Calculated properties

formula; symmetry; case; functional; remark; result; experiment
AgInAlSe4; I-4; -; r2SCAN+rVV10; elastically unstable; "elastic constant C12 35.6 GPa; elastic constant C13 33.4 GPa; elastic constant C33 56.7 GPa; elastic constant C44 10.8 GPa; elastic constant C66 10.3 GPa"; -
HgAl2SnS6; P-4; -; r2SCAN+rVV10; -; "mass per unit volume 4.01 g cm⁻³; cohesive energy Ec 3.79 eV per atom"; -
SrGeS2; C2/m; -; r2SCAN+rVV10; -; "electron effective mass along the b axis 0.087 mₑ; electron mass 19° off the [101] direction 0.42 mₑ; electron mass 14° off the [10−1] direction 1.9 mₑ"; -
MgMn2RuC; P4/mmm; -; r2SCAN meta-GGA; -; "Mn NQCC (absolute value) 70.4 MHz; max. NQR freq. (Mn) 19.6 MHz; zz component of the Ru electric-field-gradient tensor in its principal axis system -11.8 ×10²¹ V/m²; ruthenium electric field gradient (EFG) asymmetry parameter 0.00; Ru NQCC (absolute value) 131 MHz; max. NQR freq. (Ru) 39.4 MHz"; -
NdDyBiO4Br; P4mm; -; HSE06 hybrid DFT; -; ΔHf -2.67 eV per atom; -
oP10-chromium tetraboride; -; -; DFT (PBEsol); -; ΔHf -0.35 eV per atom; -
HgPtTeO6; P-31c; -; r2SCAN meta-GGA; -; ΔHf -0.79 eV per atom; -
lithium metaplumbate; C2/c; -; r2SCAN meta-GGA; -; "mean Li on-site force constant 38 N/m; mean Pb on-site force constant 367 N/m; mean O on-site force constant 141 N/m"; -
LaPtAs; P-6m2; -; HSE06 hybrid DFT; doubtful: it includes the strain energy of another functional's geometry; ΔHf -1.53 eV per atom; -
NaCaBiBr6; P-31c; -; r2SCAN+rVV10; -; average volume per atom 32.5 Å³/atom; -
RbAuC2; P4/mmm; at the lattice parameters of KAuC2; HSE06+BSE; -; Eb^exc of the direct-exciton ground state 0.731 eV; -
Sn4SiS6; Cc; -; r2SCAN+rVV10 shifted to the HSE06 gap; -; "calculated absorption edge offset above Eg 0.06 eV; direct absorption edge (α = 10 μm⁻¹) 2.34 eV; direct absorption coefficient at 589 nm 6.1 per μm; maximum theoretical PV efficiency for a 0.5-micrometer-thick absorber (direct absorption only) 22.5 %"; -
CuInTe2(110)/BP(110) heterostructure; -; -; r2SCAN+rVV10 with HSE06 band edges; -; "VBO (film − the substrate) 0.324 eV; CBO (film − the substrate) -0.795 eV"; -
HfZrO4; Pc; F on O's site next to interstitial O, an ordered alloy; PBE0; "F_O–O_i(-1) has rearranged away from the named sites; the host may rearrange around F_O–O_i(-3)"; (1-/3-) charge transition level above the VBM 5.64 eV; -
CuAg; P6/mmm; -; DFT (PBEsol); -; lowest zone-center optical phonon frequency (negative if imaginary) -66.12 cm⁻¹; -
Ta2O5; C2/m; -1% biaxial strain in the (100) plane; AM05; -; average volume per atom 17.8 Å³/atom; unstrained Ta2O5 (Pmmm): volume = 12.73 Å³/atom (diffraction)
Fm-3m CaS(100) on I-42m Cu2CdGeSe4(001); -; -; r2SCAN+rVV10 with HSE06 band edges; -; "VBO (film − the substrate) -1.04 eV; CBO (film − the substrate) 1.52 eV"; -
IrIn6Se2S; P1; Br substituting for Se (5-fold site), 1 in 6; r2SCAN meta-GGA; doubtful: the average over energy may be far from the value at the Fermi level itself, and can even change the other way; D(E) averaged from about 0.4 eV below to about 0.4 eV above EF 0.149 states/eV per atom; -
SmPtGe; Pnma; -; r2SCAN meta-GGA; -; "real part of the dielectric constant at a wavelength of 633 nm 0.71; imaginary part of the dielectric function at 633 nm 15"; -
BaAm(PO4)2; C2/c; -; r2SCAN meta-GGA; -; ΔHf -2.90 eV per atom; -
CaRhAs; P213; -; r2SCAN meta-GGA; -; "zz component of the Ca electric-field-gradient tensor in its principal axis system 1.06 ×10²¹ V/m²; calcium electric field gradient (EFG) asymmetry parameter 0.00; Ca NQCC (absolute value) 1.05 MHz; max. NQR freq. (Ca) 0.224 MHz; zz component of the Rh electric-field-gradient tensor in its principal axis system 2.97 ×10²¹ V/m²; rhodium electric field gradient (EFG) asymmetry parameter 0.00"; -
Ti5Si; Cmmm; -; DFT (PBEsol); doubtful: it relaxed to a cell whose proportions differ from the given one's by over 8%; D(E) averaged from about 0.4 eV below to about 0.4 eV above EF 1.324 states/eV per atom; -
SrZnCl4; I4_1/a; free carriers (electrons); r2SCAN + spin-orbit coupling; -; highest power factor normalised by the relaxation time at 300 K with a Seebeck coefficient of magnitude no less than 100 microvolts per K 3.5 ×10¹⁰ W/(m K² s); -
La6Ge3TeSe2; C2/m; -; r2SCAN+rVV10; -; calculated band-gap energy 0.00 eV; -